DFT results

crystal, symmetry, case, observed, theory, result
H2MnO2, "C2/m, #12", -, "H2MnO2 (P-3m1): ordered moment = 4.95 μB (powder, for Mn, low-temperature magnetic structure determination)", rev-vdW-DF2, max. atomic spin moment m_s 4.467 μ_B
CsCoCl3, "P6_3/mmc, #194", "+2.25% (0001) biaxial strain, out-of-plane dimension fixed", "CsCoCl3 (P63/mmc): ordered moment = 3.11 μB (for Co, extrapolated to 0 K, by neutron diffraction, on a single crystal)", r2SCAN meta-GGA, max. atomic spin moment m_s 2.618 μ_B; total energy per atom referenced to zero strain 3.301 meV per atom; average in-plane stress (tensile positive) 0.398 GPa
LiPrGe, "P-62m, #189", -, -, MS0, max. atomic spin moment m_s 1.939 μ_B
RuGe3O8, "Immm, #71", same cell size and shape as RuIr3O8, -, MS2, max. atomic spin moment m_s 1.453 μ_B